| Crystal | Space group | Case | Theory | Result | experiment |
|---|---|---|---|---|---|
| PtAsSe4 | C2/m | - | r2SCAN+rVV10 | atomic volume 22.2 Å³ per atom | - |
| O7 Ti2 Y2 | Cmc2_1, #36 | - | DFT-r2SCAN | shear modulus G 49.1 GPa; modulus of elasticity in tension 133 GPa; Poisson ratio (ν) 0.36; density ρ 4.93 g cm⁻³; bulk modulus −V(∂P/∂V) 151 GPa; universal anisotropy index (5G_V/GR + KV/KR − 6) 2.4 | O7 Ti2 Y2 (Fd-3m): density = 5030 kg/m³, bulk modulus = 204 GPa (high-pressure X-ray diffraction) |
| Co1 In1 Mn2 | Imm2, #44 | - | DFT-r2SCAN | cobalt electric field gradient (Vzz) 0.79 ×10²¹ V/m²; EFG asymmetry parameter η at the Co site 0.06; magnitude of CQ(Co) 8.03 MHz; highest nuclear quadrupole resonance frequency of cobalt 1.72 MHz; indium electric field gradient (Vzz) 3.91 ×10²¹ V/m²; EFG asymmetry parameter η at the In site 0.72 | - |
| h-BN | P6_3/mmc, #194 | V_N-H_i complex | DFT-HSE06 | pairing energy (isolated defects minus complex) for (V_N–H_i)^{2+} formed from V_N^{1+} + H_i^{1+} -0.04 eV; pairing energy (isolated defects minus complex) for (V_N–H_i)^{0} formed from V_N^{1+} + H_i^{1-} 3.35 eV; pairing energy (isolated defects minus complex) for (V_N–H_i)^{1-} formed from V_N^{0} + H_i^{1-} 1.78 eV | - |
| Lu1 Ru4 Sn2 V1 | P4/mmm, #123 | - | DFT-r2SCAN | shear modulus G 110 GPa; modulus of elasticity in tension 280 GPa | - |
| As2 Hg1 K2 Na2 | R-3m, #166 | - | r2SCAN+rVV10 | ΔE_hull 28 meV/atom; E_coh 2.06 eV per atom; density ρ 3.44 g cm⁻³; E_form (SOC) -0.505 eV per atom | - |
| Co1 Nb1 | Cmcm, #63 | - | DFT-r2SCAN | mean interband ε″ (800–2500 nm) 49 | - |
| HfRhPdPt | Pmmm | - | DFT-r2SCAN | shear modulus G 103 GPa; modulus of elasticity in tension 269 GPa; Poisson ratio (ν) 0.30; density ρ 15.5 g cm⁻³; bulk modulus −V(∂P/∂V) 228 GPa; universal anisotropy index (5G_V/GR + KV/KR − 6) 0.36 | - |